Simulation summary

HfMnAs2 (P-6m2) / DFT-r2SCAN / net moment: 0.00 μB/atom
amorphous Ta0.72Ba0.28O2.08 / r²SCAN+rVV10 (remark: a learned potential made the glass) / mean Born charge (Ba): 2.88 e / mean Born charge (O): -2.33 e / mean Born charge (Ta): 5.61 e
Bi4Ge3O12 (I-43d) / DFT-r2SCAN / rms displacement along one axis at 298 K (Bi): 0.084 Å / rms displacement along one axis at 298 K (Ge): 0.075 Å / rms displacement along one axis at 298 K (O): 0.113 Å
P63/mmc InSe (0001)/Fd-3m Ge (111) interface / r²SCAN+rVV10 with HSE06 band edges / valence offset (film less substrate): -0.868 eV / conduction offset (film less substrate): -0.417 eV
Cr3MnSe8 (chromium manganese selenide) (R-3m), biaxial ε_∥ = -1.5%, (0001) plane / rev-vdW-DF2 / calculated band gap: 0.00 eV
CaMg30VO32 (calcium magnesium vanadium oxide) (P4/mmm), temperature: 300 K / r²SCAN+U / frequency below which heat is carried (50%): 97 cm-1 / frequency below which heat is carried (90%): 244 cm-1
SrAgS2O8 (P-1), temperature: 300 K / DFT-r2SCAN / lattice thermal conductivity (a): 1.9 W/(m K) / lattice thermal conductivity (b): 1.4 W/(m K) / lattice thermal conductivity (c): 1.3 W/(m K)
GdBiCr2O8 (gadolinium bismuth chromium oxide) (Imm2) / r²SCAN+U / nearest neighbours (Cr–O): 1.66 Å / nearest neighbours (Bi–O): 2.31 Å / nearest neighbours (Gd–O): 2.35 Å
Mg2In2S5 (magnesium indium sulfide) (P-3m1) / DFT-HSE06 / calculated least direct gap: 2.16 eV / calculated band gap with spin-orbit coupling: 2.14 eV
L12-ordered CuAu3 / DFT (LDA) / volume: 15.3 Å³/atom; vs measured: volume 15.76 Å³/atom (diffraction)
intermetallic Pt5Au3Zn4 (P2/m) / DFT (LDA) / volume: 14.5 Å³/atom
BiNa2SbO4 (C2) / DFT-PBEsol / hole mass (harmonic mean over directions): 0.925 m_e
Ba2V3O8(OH) (P21/m) / DFT-HSE06 / calculated least direct gap: 3.17 eV
VO3 (vanadium oxide) (C2/m), (001) surface plane, O-terminated, with O beneath, from the bulk band edges / r²SCAN+rVV10 / surface ionization energy: 7.51 eV
intermetallic PdAg (I41/amd) / DFT-r2SCAN / interband ε2 (3 eV): 9.9 / interband ε2 (5 eV): 4.6
RhTe2/monolayer SnSe / r²SCAN+rVV10 / unrelaxed work of separation: 0.422 J/m² / spacing: 3.177 Å / work function of the contact: 5.187 eV / change of vacuum level on adding the sheet: -0.529 eV
intermetallic RhCo2Ni3Al6 (Amm2) / BEEF-vdW / density of states within about 0.4 eV of the Fermi level: 0.501 states/eV per atom
intermetallic BaSc2Ni9 (R-3m) / DFT-r2SCAN / quadrupole coupling size (Sc): 6.27 MHz / highest NQR line (Sc): 1.34 MHz
Ni4Sb3Te5(10-11) (R3), spin-unpolarized / r²SCAN+rVV10 / surface energy: 0.62 J/m2
10H-SiC (P3m1), P_C, 1a site at x = 0, y = 0, z = 0.68, growth conditions giving the lowest defect formation energy / r²SCAN with HSE06 band edges / formation energy with Fermi level in mid gap: 1.50 eV
intermetallic Mg6PdAu5 (Immm) / DFT-r2SCAN / nearest neighbours (Mg–Au): 2.78 Å / nearest neighbours (Mg–Pd): 2.79 Å
TiPtSi (titanium platinum silicide) (P21/m) / DFT-r2SCAN / unscreened plasma energy of free electrons: 1.68 eV / least unscreened plasma energy over polarisations: 1.11 eV / lowest plasmon: 20.73 eV / sunlight absorbed by an opaque piece: 46 % / daylight through a 10 nm film: 20 % / width of hyperbolic range: 0.00 eV
Cd3BO7P (Pna21) / DFT-r2SCAN / distance to the next valence band: 0.00 eV
Hf2ZrIr2CuAl3 (Amm2) / DFT-r2SCAN / permittivity at 633 nm (ε1): -1.2 / permittivity at 633 nm (ε2): 24